compound	symmetry	case	experiment	functional	calculated bandgap [eV]
calcium magnesium oxide	Pmmn	+2.4% (001) biaxial strain, out-of-plane dimension fixed	-	HSE	5.5
CaNbP2	R-3m	-	-	HSE	0.0
AlScY2O6	R-3	(11-20) surface, 5.5 Å thick layer	-	HSE	5.0
ZnRh4Sc2Ge	R-3m	-	-	MS-B86bl	0.0
BaBe2MnF8	C2/m	-	-	HSE	5.8
RuAg3Cl7	Cm	-	-	HSE	0.9
Al2TaTi3C2	P3m1	biaxially strained by +1.5% in the (10-10) plane	-	DFT-LDA	0.0
Lu6Ca2SrO12	P-6	-	-	HSE	4.7
VKBrCl4	C2/m	-	-	HSE	2.3
V4Mo2C5	C2/m	-	-	GGA-PBEsol	0.0
gold(III) chloride	P21/c	biaxially strained by +1% in the (001) plane	-	DD-PBE0	3.4
Mg2Ni3O8	C2/m	-	-	GW (G₀W₀@r2SCAN)	2.0
Li2CsBr3	Immm	-	-	HSE	5.6
C4H4Br4O4Pb3	Pbcn	-	optical gap = 3.71 eV (at an unstated temperature, from a Tauc plot of absorption)	HSE	4.1
Tutton's salt Rb2Ni(SO4)2·6H2O	-	-	-	HSE	6.3
NiCoMn2Si2	P21/c	(2,2) superlattice	-	GGA-PBEsol	0.0
GaKSiO4	P31c	-	-	HSE	5.8
tetradymite (Bi2Te2S)	R-3m	+2.25% shear strain between [1-100] and [0001]	unstrained Bi2Te2S (R-3m): band gap = 0.22 eV (polycrystal, from the Seebeck coefficient against temperature)	HSE06+D3	0.7
BiAg3S3	R3c	-	-	HSE	1.8
NpTlLi2O6	R3	-	-	r²SCAN	1.2
Cd3PbSe2S2	P1	ordered P1 structure with 68% unlike-atom pairs	-	DD-r2SCANH	2.2
Se3S	P3121	-	-	HSE	1.9
PtSnN4H12Cl6	Cmce	-	-	HSE	3.3
Be2CdS2Se	Imm2	+1.6% axial strain along [100] at fixed cross-section	-	HSE	2.8
MgNaSb	P4/nmm	-	-	G0W0 with spin-orbit coupling	1.9
Y3Ru2Cu	P4/mmm	-	-	r²SCAN	0.0
C14H16N2O6	P-1	external pressure of 4 GPa	-	HSE06+D3(BJ)	2.4
CuAsTeO6	P-31c	-	-	HSE	0.3
TlAgTe2	I-4m2	-	TlAgTe2 (phase not stated): band gap = 0.6 eV	r2SCAN+D4	0.0
SrCaAgGa	F-43m	-	-	HSE	0.0
Bi2Sn5In2	C2/m	-	-	HSE	0.0
Hg2GeSe4	I-42m	-	Hg2GeSe4 (low-temperature tetragonal, I-4): band gap = 1.17 eV	an optimally tuned hybrid with spin-orbit coupling	1.4